Calculated properties

Compound & Symmetry & Theory & Remark & Result & expt. \\
\hline
SnBi$_3$ & R$\bar{3}$m & r2SCAN+rVV10 & - & elastic constant C$_{11}$ 70.2 GPa; elastic constant C$_{12}$ 26.7 GPa; elastic constant C$_{13}$ 26.1 GPa; elastic constant C$_{33}$ 32.6 GPa; elastic constant C$_{44}$ 11.5 GPa; elastic constant C$_{14}$ 9.0 GPa & - \\
Cu$_3$AuS$_2$ & R$\bar{3}$m & r2SCAN & - & elastic constant C$_{11}$ 75.6 GPa; elastic constant C$_{12}$ 69.4 GPa; elastic constant C$_{13}$ 74.3 GPa; elastic constant C$_{33}$ 76.1 GPa; elastic constant C$_{44}$ 2.8 GPa; elastic constant C$_{14}$ -0.6 GPa & - \\
trivanadium tetrasulfide & C2/m & r2SCAN & - & elastic constant C$_{11}$ 165 GPa; elastic constant C$_{12}$ 38.3 GPa; elastic constant C$_{13}$ 49.9 GPa; elastic constant C$_{22}$ 151 GPa; elastic constant C$_{23}$ 47.4 GPa; elastic constant C$_{33}$ 181 GPa & - \\
Ca5Au2Cd & I4/mcm & r2SCAN & - & elastic constant C$_{11}$ 54.2 GPa; elastic constant C$_{12}$ 27.9 GPa; elastic constant C$_{13}$ 26.6 GPa; elastic constant C$_{33}$ 45.6 GPa; elastic constant C$_{44}$ 19.0 GPa; elastic constant C$_{66}$ 20.6 GPa & - \\
Mg$_2$AuIn$_2$ & I4/mmm & r2SCAN & elastically unstable & elastic constant C$_{11}$ 81.0 GPa; elastic constant C$_{12}$ 37.0 GPa; elastic constant C$_{13}$ 40.3 GPa; elastic constant C$_{33}$ 71.5 GPa; elastic constant C$_{44}$ -48.4 GPa; elastic constant C$_{66}$ 28.5 GPa & - \\
SrLaCrO$_4$ & I4mm & r2SCAN+U and HSE06 & - & elastic constant C$_{11}$ 297 GPa; elastic constant C$_{12}$ 67.9 GPa; elastic constant C$_{13}$ 94.5 GPa; elastic constant C$_{33}$ 301 GPa; elastic constant C$_{44}$ 80.9 GPa; elastic constant C$_{66}$ 76.4 GPa & - \\
K$_2$GeSe$_3$ & P$\bar{1}$ & r2SCAN+rVV10 & - & elastic constant C$_{11}$ 37.4 GPa; elastic constant C$_{12}$ 7.7 GPa; elastic constant C$_{13}$ 8.4 GPa; elastic constant C$_{22}$ 35.1 GPa; elastic constant C$_{23}$ 14.9 GPa; elastic constant C$_{33}$ 31.2 GPa & - \\
Mg$_{16}$GaAl$_{12}$ & Cm & r2SCAN & - & elastic constant C$_{46}$ -1.6 GPa & - \\
La$_3$SbS$_2$ & Immm & r2SCAN+rVV10 & - & elastic constant C$_{11}$ 127 GPa; elastic constant C$_{12}$ 20.9 GPa; elastic constant C$_{13}$ 75.9 GPa; elastic constant C$_{22}$ 173 GPa; elastic constant C$_{23}$ 20.2 GPa; elastic constant C$_{33}$ 126 GPa & - \\
V$_3$W$_3$B$_8$ & Pmm2 & r2SCAN & - & elastic constant C$_{44}$ 242 GPa; elastic constant C$_{55}$ 247 GPa; elastic constant C$_{66}$ 258 GPa & - \\
Ta$_4$In & C2/m & r2SCAN & - & elastic constant C$_{46}$ 26.8 GPa & - \\
Hf3O3N2 & Cm & r2SCAN & - & elastic constant C$_{11}$ 331 GPa; elastic constant C$_{12}$ 155 GPa; elastic constant C$_{13}$ 108 GPa; elastic constant C$_{22}$ 342 GPa; elastic constant C$_{23}$ 129 GPa; elastic constant C$_{33}$ 337 GPa & - \\
Sr$_2$WO$_5$ & Pnma & r2SCAN & - & elastic constant C$_{11}$ 148 GPa; elastic constant C$_{12}$ 53.9 GPa; elastic constant C$_{13}$ 66.0 GPa; elastic constant C$_{22}$ 207 GPa; elastic constant C$_{23}$ 74.6 GPa; elastic constant C$_{33}$ 199 GPa & - \\
Y$_3$O$_4$Br & Cmcm & r2SCAN & - & elastic constant C$_{11}$ 173 GPa; elastic constant C$_{12}$ 73.4 GPa; elastic constant C$_{13}$ 67.7 GPa; elastic constant C$_{22}$ 195 GPa; elastic constant C$_{23}$ 79.8 GPa; elastic constant C$_{33}$ 205 GPa & - \\
CH$_4$LiO$_3$P & P2$_1$/c & r2SCAN+rVV10 & - & elastic constant C$_{44}$ 12.7 GPa; elastic constant C$_{55}$ 5.8 GPa; elastic constant C$_{66}$ 6.0 GPa; elastic constant C$_{15}$ -0.4 GPa; elastic constant C$_{25}$ -1.4 GPa; elastic constant C$_{35}$ -1.7 GPa & - \\
La$_5$MgRe$_3$O$_{16}$ & P$\bar{1}$ & r2SCAN & - & elastic constant C$_{45}$ 7.8 GPa; elastic constant C$_{46}$ 3.4 GPa; elastic constant C$_{56}$ 4.4 GPa & - \\
K2FeO4 & Pnma & r2SCAN+U & - & elastic constant C$_{44}$ 9.5 GPa; elastic constant C$_{55}$ 18.9 GPa; elastic constant C$_{66}$ 17.5 GPa & - \\
Zr$_4$Ni & P$\bar{1}$ & r2SCAN & - & elastic constant C$_{11}$ 145 GPa; elastic constant C$_{12}$ 94.2 GPa; elastic constant C$_{13}$ 97.5 GPa; elastic constant C$_{22}$ 132 GPa; elastic constant C$_{23}$ 60.9 GPa; elastic constant C$_{33}$ 156 GPa & - \\
SrNb$_5$O$_8$ & P4/m & r2SCAN & - & elastic constant C$_{11}$ 290 GPa; elastic constant C$_{12}$ 153 GPa; elastic constant C$_{13}$ 73.2 GPa; elastic constant C$_{33}$ 534 GPa; elastic constant C$_{44}$ 70.5 GPa; elastic constant C$_{66}$ 51.5 GPa & - \\
Bi$_2$CoMnO$_6$ & C2/c & r2SCAN+U & - & elastic constant C$_{44}$ 65.9 GPa; elastic constant C$_{55}$ 59.8 GPa; elastic constant C$_{66}$ 63.9 GPa; elastic constant C$_{15}$ 10.1 GPa; elastic constant C$_{25}$ 4.3 GPa; elastic constant C$_{35}$ -6.6 GPa & - \\
ordered SnSe$_{0.5}$S$_{0.5}$ & Pmc2$_1$ & r2SCAN+rVV10 and r2SCAN & - & elastic constant C$_{11}$ 80.4 GPa; elastic constant C$_{12}$ 32.7 GPa; elastic constant C$_{13}$ 14.9 GPa; elastic constant C$_{22}$ 35.8 GPa; elastic constant C$_{23}$ 18.4 GPa; elastic constant C$_{33}$ 55.9 GPa & - \\
C$_{14}$H$_6$Cl$_2$CuN$_2$O$_8$ & P$\bar{1}$ & r2SCAN+rVV10 & - & elastic constant C$_{24}$ 1.5 GPa; elastic constant C$_{25}$ 3.0 GPa; elastic constant C$_{26}$ -1.5 GPa; elastic constant C$_{34}$ 1.5 GPa; elastic constant C$_{35}$ 1.7 GPa; elastic constant C$_{36}$ 4.0 GPa & - \\
VWCr & Cmcm & r2SCAN & - & elastic constant C$_{11}$ 394 GPa; elastic constant C$_{12}$ 169 GPa; elastic constant C$_{13}$ 223 GPa; elastic constant C$_{22}$ 449 GPa; elastic constant C$_{23}$ 170 GPa; elastic constant C$_{33}$ 403 GPa & - \\
apatite pentacalcium fluoride triphosphate & - & r2SCAN & - & elastic constant C$_{11}$ 152 GPa; elastic constant C$_{12}$ 49.2 GPa; elastic constant C$_{13}$ 67.0 GPa; elastic constant C$_{33}$ 193 GPa; elastic constant C$_{44}$ 35.6 GPa & C11 = 141 GPa (fluorapatite, 298 K), C12 = 44.5 GPa (fluorapatite, single crystal, 298 K, natural crystal, ultrasonic pulse superposition), C13 = 57.5 GPa (fluorapatite, single crystal, 298 K, natural crystal, ultrasonic pulse superposition), C33 = 177 GPa (fluorapatite, 298 K), C44 = 42.8 GPa (by ultrasound, on a single crystal) \\